Computed values

Task: estimate the r2SCAN result for orthorhombic GeBr<sub>2</sub> [Pnma, no. 62].
Answer: volume per atom 31.8 Å³ per atom
Experiment gives GeBr2 (P21/c) a volume of 30.49 Å³/atom (diffraction).

Task: estimate the PBE result for tetragonal PtNdGe [I4<sub>1</sub>md, no. 109].
Answer: formation energy -1.04 eV per atom

Q: What does r2SCAN give for K$_2$PbSnTe$_4$ [I$\bar{4}$2m]?
A: The magnetic moment per atom is 0.00 Bohr magnetons per atom.

Task: estimate the PBE result for orthorhombic SnPtTe [Pca2<sub>1</sub>, no. 29].
Answer: density 10.24 g cm⁻³, energy above the convex hull of competing phases -65 meV/atom, energy of cohesion 4.22 eV per atom and total density of states (TDOS) at E<sub>F</sub> 0.059 per eV per atom

Task: estimate the r2SCAN+rVV10 result for rhombohedral MgCl<sub>2</sub>O<sub>8</sub> [R-3, no. 148].
Answer: volume per atom 12.9 Å³ per atom
In experiments on MgCl2O8 (P21/c), the volume is 12.82 Å³/atom (296 K, diffraction).

Task: estimate the HSE06 result for tetragonal PbTiO3 [P4mm] (at 10 GPa).
Answer: theoretical lowest direct bandgap 2.817 eV

Q: What does PBE give for the (10-10) face of hexagonal Pb<sub>3</sub>CuY<sub>5</sub> [P6<sub>3</sub>/mcm, no. 193]?
A: The surface energy γ is 0.88 J/m^2.

Q: What does r2SCAN give for anti-CdI2-type Ti<sub>2</sub>O?
A: The basal-plane ρλ is 20.99 10⁻¹⁶ Ω m² and the bulk resistivity × MFP, c direction is 11.17 10⁻¹⁶ Ω m².

Q: What does r2SCAN+rVV10 give for monoclinic Mg<sub>5</sub>SrAs<sub>4</sub> [P2/m, no. 10]?
A: The volume per atom is 24.1 Å³ per atom.

Q: What does an independent-particle absorption spectrum (r2SCAN+rVV10, shifted to HSE06's gap) give for MgIn2Se4 [R-3m]?
A: The Δn at 589 nm is 0.401, the refractive index at a wavelength of 589 nm is 2.78 and the theoretical absorption onset relative to the band gap is 0.63 eV.

Task: estimate the r2SCAN+rVV10 result for trigonal NaKAs<sub>2</sub>Te<sub>2</sub>O<sub>12</sub> [P-3, no. 147].
Answer: bulk modulus 75 GPa

Task: estimate the r2SCAN+rVV10 result for Au2ReCl6 [P21/m].
Answer: largest site-resolved magnetic moment 1.64 μ_B, magnetization 0.14 T, magnitude of the spin polarization at the Fermi level 10 % and FM stabilisation energy against the most favourable competing order 0.0 meV per magnetic atom

Q: What does Boltzmann equation in PET-MAD, on a structure that the potential relaxed and DFT didn't give for orthorhombic AgFr<sub>3</sub>Si<sub>4</sub> [Pmmn, no. 59] (temperature: 300)?
A: The wave-like tunneling fraction of κ<sub>L</sub> at 300 K from the Boltzmann transport equation with a machine learning potential is 15 %, the 4ph share of the total scattering rate of heat-carrying phonons at 300 K (phonon BTE with an ML potential) is 23 % and the mean free path above which phonons carry half of the heat at 300 K (Boltzmann transport, machine-learned potential) is 6.5 nm.

Task: estimate the PBE-D3 result for BDMADMS at a process temperature of 300 °C.
Answer: transition-state (TS) energy for the reaction on oxide 0.25 eV, reaction energy on oxide -0.68 eV and common logarithm of the selectivity for the oxide surface 6.91

Task: estimate the r2SCAN+rVV10 result for orthorhombic ScLu<sub>2</sub>Se<sub>4</sub> [Cmmm, no. 65].
Answer: density 6.98 g cm⁻³, energy above the convex hull of competing phases 8 meV/atom, energy of cohesion 5.48 eV per atom and total density of states (TDOS) at E<sub>F</sub> 0.26 per eV per atom

Task: estimate the PBE result for tetragonal ZnNaSb [P4/nmm, no. 129].
Answer: mean density of states in a window of roughly ±0.2 eV centred on E<sub>F</sub> 0.101 states/eV per atom

Task: estimate the PET-OMAD-S (machine-learned potential) result for tetragonal PdS [P4<sub>2</sub>/mmc, no. 131].
Answer: Voigt–Reuss–Hill shear modulus 17.90 GPa, Hill-averaged Young's modulus 50.81 GPa, C11 137.1 GPa, C12 53.98 GPa, C13 112.7 GPa and C33 228.0 GPa

Task: estimate the TPSS result for a neutral native Ge interstitial (Ge<sub>i</sub>) in trigonal Ge<sub>7</sub>C [P-3m1, no. 164] (48-site supercell).
Answer: mean density of states in a window of roughly ±0.4 eV centred on E<sub>F</sub> 0.144 states/eV per atom

Q: What does PET-OMAD-S (machine-learned potential) give for Ga3P2As [I-4m2]?
A: The volume per atom is 20.9 Å³ per atom.

Q: What does PBEsol give for trigonal ZrLi<sub>2</sub>N<sub>2</sub> [P-3m1, no. 164] (under biaxial strain of +1.6% in the (0001) plane)?
A: The lattice strain perpendicular to the (0001) planes is -0.883 %.

Q: What does PBEsol give for NiAs-type CuSn [P6<sub>3</sub>/mmc, no. 194] (pressure: 2 GPa)?
A: The softest optical mode frequency at q = 0 (negative if unstable) is 121.3 1/cm, the e-ph resistivity at 300 K (I ∥ ab) is 4.737 micro-ohm cm, the c-axis electron-phonon resistivity at 300 K is 6.267 micro-ohm cm, the λ is 0.305 and the average distance an electron travels between collisions at 300 K is 18.05 nm.

Task: estimate the r2SCAN+rVV10 result for cubic NaRbBr<sub>2</sub> [Fd-3m, no. 227].
Answer: magnetic moment per atom 0.00 Bohr magnetons per atom

Q: What does r2SCAN give for SnSi3S8 [P-4]?
A: The magnetic moment per atom is 0.00 Bohr magnetons per atom.

Task: estimate the optB88-vdW result for NiAs-type PtSn [P63/mmc] (-1.2% biaxial strain in the (0001) plane).
Answer: volume per atom 20.6 Å³ per atom
In experiments on unstrained PtSn (P63/mmc), the volume is 19.81 Å³/atom (diffraction).

Task: estimate the PBE result for tetragonal Ti<sub>3</sub>O<sub>4</sub> [I4/mmm, no. 139].
Answer: elastic shear modulus 109 GPa and Young's modulus E 281 GPa

Q: What does r2SCAN give for rhombohedral Mn<sub>3</sub>Na<sub>3</sub>Ge<sub>2</sub>Te<sub>8</sub> [R-3m, no. 166] (remark: the magnetic order is undecided)?
A: The magnetic moment per atom is 0.00 Bohr magnetons per atom.

Q: What does r2SCAN give for CaF2-type NiSi<sub>2</sub>?
A: The λ is 0.270 and the average distance an electron travels between collisions at 300 K is 14.18 nm.

Q: What does r2SCAN+U ΔSCF, scaled to measurement give for LiPRb$_2$S$_4$ [P4$_2$/nnm]?
A: The est. lowest Eu(II) 4f-to-5d transition energy in absorption is 2.48 eV.

Q: What does r2SCAN give for VAu5Ga2 [Pmc21]?
A: The magnetic moment per atom is 0.35 Bohr magnetons per atom.

Q: What does r2SCAN, for the best-conducting or the mean polarisation give for RaBaCu4As4 [C2/m]?
A: The energy of the lowest-lying plasmon mode for the most conducting or the mean polarization is 1.65 eV.

Task: estimate the r2SCAN result for tetragonal CuFe<sub>2</sub>Mn<sub>2</sub> [P4/nmm, no. 129].
Answer: volume per atom 12.7 Å³ per atom

Q: What does HSE06 give for orthorhombic K<sub>2</sub>O<sub>2</sub> [Cmce, no. 64] (remark: without LO-TO splitting)?
A: The highest-frequency Γ mode without LO–TO splitting is 894 1/cm.
When K2O2 (Cmce) is measured, the highest zone-centre phonon is 762 cm⁻¹ (powder, Raman).